Simulation summary

Stillinger-Weber (force field) run on Cd5HgSe3Te3 [P3m1] finished: shear modulus (Hill average) = 22.92 GPa, Young's modulus (Hill average) = 59.19 GPa, elastic constant C11 = 78.73 GPa, elastic constant C12 = 32.59 GPa, elastic constant C13 = 29.65 GPa, elastic constant C33 = 84.27 GPa
r²SCAN run on KBaAs [F-43m], on the lattice of KBaSb finished: shear modulus (Hill average) = 8.26 GPa, Young's modulus (Hill average) = 19.92 GPa, elastic constant C11 = 31.91 GPa, elastic constant C12 = 0.99 GPa, elastic constant C44 = 5.28 GPa
PET-OMAD-S (machine-learned potential) run on RuO2 [Pa-3] finished: shear modulus (Hill average) = 155.6 GPa, Young's modulus (Hill average) = 397.0 GPa, elastic constant C11 = 473.5 GPa, elastic constant C12 = 205.3 GPa, elastic constant C44 = 171.9 GPa, Poisson's ratio (Hill average) = 0.276; vs expt.: C44 = 144 GPa (cubic Pa-3, Brillouin scattering)
rVV10 run on Hg3As2I2 [P-1] (remark: doubtful: it relaxed to a cell whose proportions differ from the given one's by over 8%) finished: shear modulus (Hill average) = 7.39 GPa, Young's modulus (Hill average) = 20.15 GPa, Poisson's ratio (Hill average) = 0.363, longitudinal speed of sound in a polycrystal = 2.169 km/s, transverse speed of sound in a polycrystal = 1.007 km/s, elastic Debye temperature = 105.6 K
GGA-PBEsol run on rock-salt PbSe finished: shear modulus (Hill average) = 30.47 GPa, Young's modulus (Hill average) = 76.97 GPa, elastic constant C11 = 139.2 GPa, elastic constant C12 = 11.55 GPa, elastic constant C44 = 17.64 GPa, Poisson's ratio (Hill average) = 0.263; vs expt.: shear modulus = 26.2 GPa (isotropic average of measured elastic constants), Young's modulus = 64.3 GPa (polycrystal, resonant ultrasound spectroscopy), C11 = 123.7 GPa (rock salt, 298 K), C12 = 19.3 GPa (rock salt, 298 K), C44 = 15.53 GPa (cubic, single crystal, 298 K), Poisson's ratio = 0.28
PET-OMat-S (machine-learned potential) run on ordered BaS0.2Se0.8 [Immm] finished: shear modulus (Hill average) = 21.30 GPa, Young's modulus (Hill average) = 53.44 GPa, Poisson's ratio (Hill average) = 0.254, longitudinal speed of sound in a polycrystal = 3.713 km/s, transverse speed of sound in a polycrystal = 2.131 km/s, elastic Debye temperature = 212.2 K
PET-MAD-S 1.6 (machine-learned potential) run on V4Pt [R-3m] finished: shear modulus (Hill average) = 66.54 GPa, Young's modulus (Hill average) = 178.8 GPa, elastic constant C11 = 285.5 GPa, elastic constant C12 = 175.2 GPa, elastic constant C13 = 131.3 GPa, elastic constant C33 = 275.6 GPa
Stillinger-Weber (force field) run on ordered Cd0.25Zn0.5Hg0.25Se0.75Te0.25 [Cm] finished: shear modulus (Hill average) = 26.26 GPa, Young's modulus (Hill average) = 68.76 GPa, highest zone-centre vibration of the computed cell = 307.5 cm⁻¹, energy of mixing from CdZn3Se3Te and CdHg3Se3Te in the Cm structure = -1.568 meV/atom, Poisson's ratio (Hill average) = 0.309, longitudinal speed of sound in a polycrystal = 3.889 km/s
vdW-DF-C09 run on Na2CaGeCl6 [R3] finished: shear modulus (Hill average) = 8.50 GPa, Young's modulus (Hill average) = 23.56 GPa, elastic constant C11 = 48.44 GPa, elastic constant C12 = 31.26 GPa, elastic constant C13 = 29.05 GPa
PET-OMat-S (machine-learned potential) run on Ag3TaSe4 [P-43m] finished: shear modulus (Hill average) = 13.17 GPa, Young's modulus (Hill average) = 32.25 GPa, elastic constant C11 = 41.66 GPa, elastic constant C12 = 8.47 GPa, elastic constant C44 = 11.27 GPa, Poisson's ratio (Hill average) = 0.225
GGA-PBEsol run on Zr2HfGeO8 [I-4] finished: shear modulus (Hill average) = 61.36 GPa, Young's modulus (Hill average) = 168.3 GPa, highest zone-centre vibration of the computed cell = 737.8 cm⁻¹, energy of mixing from ZrGeO4 and ZrHfO4 in the I41/a structure = -11.02 meV/atom, Poisson's ratio (Hill average) = 0.372
PET-OMat-S (machine-learned potential) run on Ti6N [P-31m] finished: shear modulus (Hill average) = 66.20 GPa, Young's modulus (Hill average) = 168.6 GPa, elastic constant C11 = 207.6 GPa, elastic constant C12 = 82.81 GPa, elastic constant C13 = 77.29 GPa, elastic constant C33 = 228.5 GPa
PET-OMat-S (machine-learned potential) run on Fe6IrAl [R-3m] finished: shear modulus (Hill average) = 69.86 GPa, Young's modulus (Hill average) = 181.3 GPa, elastic constant C11 = 279.8 GPa, elastic constant C12 = 98.67 GPa, elastic constant C13 = 72.88 GPa, elastic constant C33 = 297.7 GPa
SevenNet-0 (machine-learned potential) run on ordered Sn0.4Si0.4Ge0.2 [Cm] finished: shear modulus (Hill average) = 16.84 GPa, Young's modulus (Hill average) = 45.74 GPa, highest zone-centre vibration of the computed cell = 397.8 cm⁻¹, energy of mixing from Sn2Si3 and Sn2Ge3 in the C2/m structure = 2.766 meV/atom, Poisson's ratio (Hill average) = 0.358, Vickers hardness (empirical estimate) = 2.543 GPa
PET-OMAD-S (machine-learned potential) run on HfIrAg2 [P4/mmm] finished: shear modulus (Hill average) = 57.87 GPa, Young's modulus (Hill average) = 156.4 GPa, elastic constant C11 = 251.8 GPa, elastic constant C12 = 190.9 GPa, elastic constant C13 = 128.0 GPa, elastic constant C33 = 208.7 GPa
PET-OMAD-S (machine-learned potential) run on Ge3C [C2/m] finished: shear modulus (Hill average) = 59.99 GPa, Young's modulus (Hill average) = 150.4 GPa, Poisson's ratio (Hill average) = 0.253, Vickers hardness (empirical estimate) = 9.058 GPa, longitudinal speed of sound in a polycrystal = 5.650 km/s, transverse speed of sound in a polycrystal = 3.248 km/s
PET-OMat-S (machine-learned potential) run on Co5NiSn6 [Cmmm] finished: shear modulus (Hill average) = 12.46 GPa, Young's modulus (Hill average) = 36.05 GPa, Poisson's ratio (Hill average) = 0.446, longitudinal speed of sound in a polycrystal = 3.699 km/s, transverse speed of sound in a polycrystal = 1.153 km/s, elastic Debye temperature = 156.1 K
GGA-PBEsol run on Pb6HfO8 [Fm-3m] finished: shear modulus (Hill average) = 44.05 GPa, Young's modulus (Hill average) = 114.5 GPa, elastic constant C11 = 166.3 GPa, elastic constant C12 = 60.06 GPa, elastic constant C44 = 38.88 GPa, Poisson's ratio (Hill average) = 0.300
GFN1-xTB (tight binding) run on ordered Ga0.4Al0.6As [Cm] finished: shear modulus (Hill average) = 28.89 GPa, Young's modulus (Hill average) = 75.07 GPa, Poisson's ratio (Hill average) = 0.299, Vickers hardness (empirical estimate) = 4.362 GPa, longitudinal speed of sound in a polycrystal = 4.802 km/s, transverse speed of sound in a polycrystal = 2.570 km/s
MACE-MPA-0 (machine-learned potential) run on Fe3Co3Pt2 [Fmmm] finished: shear modulus (Hill average) = 79.53 GPa, Young's modulus (Hill average) = 209.8 GPa, Poisson's ratio (Hill average) = 0.319, longitudinal speed of sound in a polycrystal = 5.005 km/s, transverse speed of sound in a polycrystal = 2.578 km/s, elastic Debye temperature = 368.0 K
SevenNet-0 (machine-learned potential) run on Ba3HfZr2P6 [C2/m] finished: shear modulus (Hill average) = 28.80 GPa, Young's modulus (Hill average) = 76.05 GPa, Poisson's ratio (Hill average) = 0.320, longitudinal speed of sound in a polycrystal = 4.595 km/s, transverse speed of sound in a polycrystal = 2.363 km/s, elastic Debye temperature = 266.9 K
PET-OMat-S (machine-learned potential) run on SrNi2Ge [Pmmn] finished: shear modulus (Hill average) = 25.52 GPa, Young's modulus (Hill average) = 67.01 GPa, Poisson's ratio (Hill average) = 0.313, longitudinal speed of sound in a polycrystal = 3.967 km/s, transverse speed of sound in a polycrystal = 2.069 km/s, elastic Debye temperature = 256.8 K
Stillinger-Weber (force field) run on ordered Cd0.2Zn0.8S0.2Se0.8 [I-4m2] finished: shear modulus (Hill average) = 30.77 GPa, Young's modulus (Hill average) = 80.08 GPa, elastic constant C11 = 109.8 GPa, elastic constant C12 = 40.26 GPa, elastic constant C13 = 51.05 GPa, elastic constant C33 = 100.6 GPa
MACE-MPA-0 (machine-learned potential) run on Sn2Cr3S8 [C2/m] finished: shear modulus (Hill average) = 28.08 GPa, Young's modulus (Hill average) = 71.99 GPa, Poisson's ratio (Hill average) = 0.282, longitudinal speed of sound in a polycrystal = 4.832 km/s, transverse speed of sound in a polycrystal = 2.664 km/s, elastic Debye temperature = 320.5 K